Task: estimate the r²SCAN result for rhombohedral B₂O₆Sr₃ (space group R3̄c).
Answer: mean Bader basin volume (Sr) 16.6 Å³, mean Bader basin volume (B) 1.6 Å³ and mean Bader basin volume (O) 15.9 Å³

Task: estimate the r²SCAN result for rhombohedral BEuN₂ (space group R3̄c).
Answer: permittivity at 633 nm (ε1) 2.3 and permittivity at 633 nm (ε2) 2.4

Q: What does r²SCAN give for tetragonal As₃La₂PRh₄ (space group P4̄m2)?
A: The states at the Fermi level per eV per atom of its element (La 5d) is 0.55, the states at the Fermi level per eV per atom of its element (La 4f) is 0.092, the states at the Fermi level per eV per atom of its element (Rh 4d) is 0.61, the states at the Fermi level per eV per atom of its element (As 4s) is 0.034, the states at the Fermi level per eV per atom of its element (As 4p) is 0.34 and the states at the Fermi level per eV per atom of its element (P 3p) is 0.20.

Q: What does r2SCAN+rVV10 give for orthorhombic AuSr₂Te (space group Cmcm)?
A: The elastic constant (C11) is 63.2 GPa, the elastic constant (C12) is 15.3 GPa, the elastic constant (C13) is 34.8 GPa, the elastic constant (C22) is 62.5 GPa, the elastic constant (C23) is 18.7 GPa and the elastic constant (C33) is 64.5 GPa.

Q: What does r2SCAN+rVV10 give for the (11-1) surface of C2H4O2SeS (space group Pc)?
A: The surface energy is 0.27 J/m2.

Q: What does HSE06+BSE give for cubic AlO₄Ta (space group F4̄3m) (using the GaTaO₄ cell parameters)?
A: The binding energy of the lowest direct exciton is 2.356 eV, the energy of the lowest bright exciton is 4.267 eV and the refractive index at 589 nm with excitons is 1.641.

Task: estimate the r²SCAN result for orthorhombic Hf₅Ni₂Pt (space group Ibam).
Answer: mean Bader charge (Hf) 1.27 e, mean Bader charge (Ni) -1.74 e and mean Bader charge (Pt) -2.87 e

Experiment gives InSb (F-43m) a volume of 33.85 Å³/atom (diffraction).
Q: What does r²SCAN give for InSb-I?
A: The volume is 35.3 Å³/atom.

Task: estimate the r²SCAN result for orthorhombic Fe₂Se₂Y₅ (space group Cmcm).
Answer: mean Bader basin volume (Y) 19.2 Å³, mean Bader basin volume (Fe) 25.1 Å³ and mean Bader basin volume (Se) 32.2 Å³

Q: What does r²SCAN give for monoclinic AuZn₅ (space group Cm)?
A: The unscreened plasma energy of free electrons is 7.67 eV, the least unscreened plasma energy over polarisations is 7.34 eV, the lowest plasmon is 12.44 eV, the plasmonic quality −ε1/ε2 at 633 nm is 0.40, the sunlight absorbed by an opaque piece is 25 % and the daylight through a 10 nm film is 10 %.

Q: What does HSE06 + SOC give for electrons in TlAlO2 (space group Fd-3m)?
A: The Seebeck coefficient at 900 K (doping 1e+18 per cm³) is -604 μV/K, the Seebeck coefficient at 900 K (doping 1e+19 per cm³) is -410 μV/K, the Seebeck coefficient at 900 K (doping 1e+20 per cm³) is -247 μV/K and the Seebeck coefficient at 900 K (doping 1e+21 per cm³) is -161 μV/K.

Task: estimate the r2SCAN+rVV10 result for monoclinic Te₄VZr (space group Pc) (remark: the magnetic order is undecided).
Answer: net moment 0.50 μB/atom

Task: estimate the r2SCAN+U result for tetragonal AlO₄Ti₂ (space group I4̄).
Answer: energy above hull 12 meV/atom and density 4.20 g/cm³

Task: estimate the HSE06 result for monoclinic CoFe₂Pd₃ (space group P2/m).
Answer: volume 14.4 Å³/atom

Q: What does r2SCAN with HSE06 band edges give for tetragonal CO₅Sr₃ (space group I4/mcm)?
A: The p type limit above valence band is 1.11 eV and the n type limit below conduction band is 3.09 eV.

Task: estimate the r²SCAN result for orthorhombic AlNi₁₄Zn (space group Amm2).
Answer: net moment 0.52 μB/atom

Q: What does r²SCAN give for monoclinic BiLi₅O₅ (space group C2/m)?
A: The mean electron mass is 0.60 m_e.

Q: What does r2SCAN with HSE06 band edges give for Al on Hf's site in HfZrO4 (space group Cmmm)?
A: The zero phonon line (electron capture at charge 0) is 4.42 eV, the relaxation energy (electron capture at charge 0) is 1.41 eV, the mean phonon energy (electron capture at charge 0) is 52 meV, the lower bound on the Huang Rhys factor (electron capture at charge 0) is 27.3, the classical barrier to nonradiative capture (electron capture at charge 0) is 1.60 eV and the emission peak if radiative (electron capture at charge 0) is 3.00 eV.

Task: estimate the r²SCAN result for monoclinic CuF₈HgLi₂ (space group C2/m).
Answer: electron density of states mass 14 m_e, effective density of conduction states at 300 K 1.3e+21 per cm³, distance to the next conduction band of its spin 0.04 eV, hole mass 2.2 m_e, hole density of states mass 4.9 m_e and effective density of valence states at 300 K 2.7e+20 per cm³

Q: What does r2SCAN with HSE06 band edges give for Re incorporated on the C sublattice (Re_{C}) in 4H-CSi (lattice site 2a (0 0 0.19), growth environment most favourable for its incorporation) (remark: further charges may be stable)?
A: The formation energy with Fermi level at valence band top (charge +3) is 5.25 eV, the formation energy with Fermi level at valence band top (charge +2) is 5.66 eV, the formation energy with Fermi level at valence band top (charge +1) is 6.56 eV, the formation energy with Fermi level at valence band top (charge 0) is 8.50 eV and the formation energy with Fermi level at valence band top (charge -1) is 11.04 eV.

Task: estimate the HSE06 result for orthorhombic B₂O₅Si (space group P2₁2₁2₁).
Answer: computed band gap 8.35 eV

Q: What does r2SCAN+rVV10 give for tetragonal AsBa₈Bi₅ (space group I4̄)?
A: The states at Fermi level with spin-orbit coupling is 0.53 per eV per atom.

Q: What does r²SCAN give for orthorhombic AuInS₃Sn (space group Cmcm)?
A: The field gradient Vzz (In) is 8.04 ×10²¹ V/m², the field gradient's asymmetry (In) is 0.22, the quadrupole coupling size (In) is 150 MHz, the highest NQR line (In) is 24.9 MHz, the field gradient Vzz (Sn) is 17.3 ×10²¹ V/m² and the field gradient's asymmetry (Sn) is 0.68.

Task: estimate the SOGGA11 result for tetragonal AgGa₆La (space group P4/mmm).
Answer: volume 20.8 Å³/atom